Calculated properties

formula & space group & system & lab value & method & remark & result \\
\hline
natrotantite (Na$_{2}$Ta$_{4}$O$_{11}$) & - & - & - & revPBE+D3 & - & formation energy -2.7 eV per atom \\
BaLu$_{2}$Te$_{4}$ & Pnma & - & - & r²SCAN+rVV10 & - & field gradient Vzz (Ba) 1.65 ×10²¹ V/m²; field gradient's asymmetry (Ba) 0.29; quadrupole coupling size (Ba) 9.41 MHz; highest NQR line (Ba) 4.77 MHz \\
Li4Mn8Fe3GaO16 & P-4m2 & - & - & r²SCAN+U & - & formation energy -2.0 eV per atom \\
WSi$_{2}$N$_{4}$/CdPSe$_{3}$ heterobilayer & - & - & - & r²SCAN+rVV10 with HSE06 band edges & - & electron barrier from the lower sheet into the upper 0.879 eV \\
Y$_{4}$NiPd$_{3}$ & Pm & - & - & r2SCAN meta-GGA & - & elastic constant (C11) 125 GPa; elastic constant (C12) 86.9 GPa; elastic constant (C13) 59.9 GPa; elastic constant (C22) 121 GPa; elastic constant (C23) 79.0 GPa; elastic constant (C33) 105 GPa \\
Cs2K3TlBr6 & C2/m & - & - & r²SCAN+rVV10 & - & electron mass (along b) 0.46 m_e; electron mass (at 3° from c) 1.1 m_e; electron mass (at 3° from the normal to the bc plane) 3.5 m_e \\
Sr2PdAg & P4/mmm & - & - & HISS & - & density of states within about 0.2 eV of the Fermi level 0.372 states/eV per atom; mean Fermi velocity 7.397 10⁵ m/s; shear modulus (Hill average) 15.35 GPa; Young's modulus (Hill average) 39.73 GPa; elastic constant C11 58.21 GPa; elastic constant C12 20.56 GPa \\
Ba$_{2}$YHfO$_{6}$ & Fm$\bar{3}$m & - & - & r2SCAN meta-GGA & - & site moments (O) 0.17 μB \\
Sr$_{2}$Fe$_{2}$OSe$_{2}$F$_{2}$ & I4/mmm & pressurized to 8 GPa & - & HSE06 hybrid DFT & - & volume 16 Å³ per atom \\
KLiWO4 & Cc & - & - & r2SCAN meta-GGA & - & bulk modulus 19 GPa \\
3R delafossite YCuO$_{2}$ & - & uniaxial ε_[11$\bar{2}$0] = +2%, ε$_{⊥}$ = 0 & - & r²SCAN+D3(BJ) & - & lowest optical phonon at the zone centre (negative if imaginary) 125.7 cm⁻¹; mean electronic relative permittivity 4.617; long-wavelength refractive index (mean over directions) 2.149 \\
C$_{6}$H$_{12}$CuN$_{2}$O$_{8}$ & P$\bar{1}$ & - & - & vdW-DF-cx & - & computed band gap 0.8 eV \\
SrPd4Ga8 & I4/mmm & - & - & r2SCAN meta-GGA & - & mean Bader basin volume (Sr) 17.4 Å³; mean Bader basin volume (Pd) 18.4 Å³; mean Bader basin volume (Ga) 15.8 Å³ \\
Ta$_{3}$Ti$_{2}$W$_{3}$ & Immm & uniaxial ε_[001] = +1.6%, ε$_{⊥}$ = 0 & - & DFT (PBEsol) & - & density of states within about 0.2 eV of the Fermi level 1.078 states/eV per atom; energy relative to the unstrained cell 3.915 meV/atom; uniaxial stress, positive in tension 4.685 GPa \\
Ca$_{2}$Au$_{3}$Al$_{5}$ & Cmc2$_{1}$ & - & - & r2SCAN meta-GGA & - & nearest neighbours (Au–Al) 2.59 Å; nearest neighbours (Ca–Au) 2.93 Å; nearest neighbours (Ca–Al) 3.08 Å \\
NaH$_{2}$SeI & Pmma & - & - & r²SCAN+rVV10 shifted to the HSE06 gap & - & onset of direct absorption at 1 per μm 4.63 eV; computed onset above band gap 0.09 eV; onset of direct absorption at 10 per μm 4.94 eV; direct absorption at 589 nm 0.00 per μm; efficiency of an ideal solar cell 0.5 μm thick by direct absorption 0.0 % \\
TiTa$_{2}$Si$_{2}$ & P4/mbm & (100) slab, d$_{slab}$ = 13.2 Å & - & BEEF-vdW & doubtful: it includes the strain energy of another functional's geometry & surface energy 2.9 J/m² \\
TaMo$_{5}$Pt$_{2}$ & P$\bar{4}$m2 & - & - & DFT (PBEsol) & - & density of states within about 0.2 eV of the Fermi level 1.101 states/eV per atom; shear modulus (Hill average) 97.97 GPa; Young's modulus (Hill average) 262.6 GPa; elastic constant C11 519.1 GPa; elastic constant C12 167.3 GPa; elastic constant C13 158.3 GPa \\
La$_{2}$NiInO$_{6}$ & P2$_{1}$/c & - & - & HSE06 hybrid DFT & - & computed least direct gap 2.19 eV \\
ScRh$_{2}$Sb & I4/mmm & - & - & r2SCAN meta-GGA & - & permittivity at 633 nm (ε1) 5.9; permittivity at 633 nm (ε2) 20 \\
NaBa$_{3}$SbO$_{6}$ & R$\bar{3}$c & - & - & r2SCAN meta-GGA & - & gap slope with pressure 71.1 meV/GPa; computed gap slope with log volume -6.43 eV; computed least direct gap slope with log volume -6.39 eV; hydrostatic bulk modulus 90.4 GPa \\
AlB2-type hafnium diboride & P6/mmm & - & volume 9.90 Å³/atom (diffraction) & r2SCAN meta-GGA & - & volume 10 Å³ per atom \\
Na3MnIn3Br8 & R-3m & - & - & HSE06 hybrid DFT & - & computed band gap 2.9 eV \\
LiAgPuO$_{4}$ & Imma & - & - & r2SCAN meta-GGA & - & mean electron effective mass 9.20 electron masses \\
Ca$_{3}$IrCu & Pmmn & - & - & r2SCAN meta-GGA & - & absorption of a small sphere in water (400 to 700 nm) 23 μm²/μm³; absorption of a small sphere in water (700 to 1350 nm) 7.4 μm²/μm³ \\
InGaS$_{2}$ & P2$_{1}$/m & (010)-plane biaxial strain: +2.4%, cell clamped out of plane & - & HSE06 hybrid DFT & - & computed band gap 1.6 eV \\
YPdCuSi$_{2}$ & I$\bar{4}$m2 & - & - & r2SCAN meta-GGA & - & plasma energy 5.5 eV; root mean square Fermi speed 0.78 ×10⁶ m/s; coupling weighted logarithmic mean phonon energy 20 meV; coupling weighted root mean square phonon energy 26 meV; lambda times mean square phonon energy 210 meV²; phonon energy below which half of lambda lies 17 meV \\
Ti2IrZn & P4/mmm & - & - & r2SCAN meta-GGA & - & formation energy -0.6 eV per atom \\
KSn$_{2}$P$_{2}$ & R$\bar{3}$m & - & - & r²SCAN+rVV10 & - & reflectance (450 nm) 38 %; reflectance (550 nm) 38 %; reflectance (633 nm) 33 %; reflectance (650 nm) 33 % \\
LiSrB3S6 & Cc & - & - & r2SCAN meta-GGA & signs depend on the cell's orientation & Pockels coefficient (r13) -0.47 pm/V; Pockels coefficient (r33) -0.45 pm/V; Pockels coefficient (r23) 0.43 pm/V; Pockels coefficient (r53) 0.15 pm/V \\
LaAuO$_{2}$ & R$\bar{3}$m & - & - & r2SCAN meta-GGA & - & lowest optical phonon at the zone centre (negative if imaginary) 82.49 cm⁻¹ \\
Cs$_{2}$KAsF$_{6}$ & Fm$\bar{3}$m & - & - & PET-MAD-S 1.6 (machine-learned potential) & - & bulk modulus 36 GPa \\